Computed values

At the r2SCAN level, MgCu2-type SrAl2 (Fd-3m) shows a flat-surface solar absorptance of 35 %, a localized surface plasmon resonance quality factor −ε$_1$/ε$_2$ at 532 nm of 0.25, an optical reflectivity at a wavelength of 532 nm of 52 %, a visible light transmittance of a film 10 nm thick of 30 % and a reflectivity difference ΔR between polarisations at λ = 532 nm of 0 points.
According to r2SCAN, RbCaHfF$_7$ (Cmcm, No. 63) has a formation energy of -3.98 eV per atom.
According to HSE06@PBE, CdMgC$_2$S$_6$ (R$\bar{3}$, No. 148) has a calculated direct gap E$_g$,dir of 2.244 eV.
According to PBEsol, NaCl-type barium sulfide (at 0.5 GPa) has a mean atomic volume of 31.4 A^3/atom. In the lab, BaS (Fm-3m) at ambient pressure shows a volume of 32.58 Å³/atom (diffraction).
According to PBE, NaMgPt$_2$ (P4/mmm, No. 123) has a mass density of 10.63 g/cc, a formation energy with respect to competing phases of 74 meV atom⁻¹, a cohesive energy per atom of 3.90 eV per atom and a Fermi-level density of states of 0.30 per eV per atom.
According to PBE+U, NiFeO(PO4) (C2/c) has a mass density of 4.13 g/cc.
According to PBE, AgIn2 (R3m) (-1.5% uniaxial strain along [11-20]) (remark: doubtful) has a strain energy per atom of 0.012 meV atom⁻¹.
According to PET-MAD-S 1.6+D3(BJ) (machine-learned potential), 2H-SiC (P63mc) (at 6 GPa) has a min. optical phonon freq. at Γ (imag. as negative) of 261.0 cm-1, a lattice thermal conductivity (κ$_{xx}$ + κ$_{yy}$ + κ$_{zz}$)/3 at 300 K of 610.6 W/(m·K), a phonon thermal conductivity perpendicular to the c-axis at 300 K of 648.0 W/(m·K), a lattice thermal conductivity parallel to c (300 K) of 536.0 W/(m·K) and a lattice thermal conductivity (κ$_{xx}$ + κ$_{yy}$ + κ$_{zz}$)/3 at 300 K with one isotope per element of 683.7 W/(m·K). When SiC (4H, P63mc) at ambient pressure is measured, the thermal conductivity is 345 W/(m K) (single crystal, along c, 300 K, semi-insulating). When SiC (phase not stated) at ambient pressure is measured, the thermal conductivity is 5 W/(cm K) (approximate). When SiC (α, P63mc) at ambient pressure is measured, the thermal conductivity is 490 W/(m K) (in the basal plane).